Computed values

We ran DFT-r2SCAN on the palladium antimonide Pd2Sb (Cmc2_1) and found that its cell volume per atom is 17.6 Å³/atom. When TiSeTe (P-3m1) is calculated with r2SCAN+rVV10, the cell volume per atom is 24.6 Å³/atom. We ran r2SCAN+SOC on cubic barium fluoride (Fm-3m) and found that its cell volume per atom is 19.8 Å³/atom. As measured, it has a volume of 19.86 Å³/atom (diffraction). We ran rVV10 on MnGeI4 (C2/m) and found that its cell volume per atom is 35.2 Å³/atom.